Computed values

LiBeP in P-6m2 by a learned potential, on a structure that the potential relaxed and DFT didn't → equilibrium volume V0 from ML force field relaxation only (no DFT relaxation) 14.78 A^3/atom, MLFF formation energy E_form of the MLFF-optimised structure without DFT re-optimisation -0.582 eV per atom, ML-potential decomposition energy (negative if stable, structure relaxed by the potential and not by DFT) 104 meV/atom [measured: LiBeP (P4/nmm): volume = 13.15 Å³/atom (diffraction)]
orthorhombic Hf2Zr2PdZn in No. 22 by a learned potential, on a structure that the potential relaxed and DFT didn't → equilibrium volume V0 from ML force field relaxation only (no DFT relaxation) 19.58 A^3/atom, MLFF formation energy E_form of the MLFF-optimised structure without DFT re-optimisation -0.309 eV per atom, ML-potential decomposition energy (negative if stable, structure relaxed by the potential and not by DFT) 62 meV/atom
orthorhombic Ni3BeSi2 in No. 63 by a learned potential, on a structure that the potential relaxed and DFT didn't → equilibrium volume V0 from ML force field relaxation only (no DFT relaxation) 10.20 A^3/atom, MLFF formation energy E_form of the MLFF-optimised structure without DFT re-optimisation -0.454 eV per atom, ML-potential decomposition energy (negative if stable, structure relaxed by the potential and not by DFT) 51 meV/atom
hexagonal Li2Be3Si in No. 194 by a learned potential, on a structure that the potential relaxed and DFT didn't → equilibrium volume V0 from ML force field relaxation only (no DFT relaxation) 10.98 A^3/atom, MLFF formation energy E_form of the MLFF-optimised structure without DFT re-optimisation -0.046 eV per atom, ML-potential decomposition energy (negative if stable, structure relaxed by the potential and not by DFT) 101 meV/atom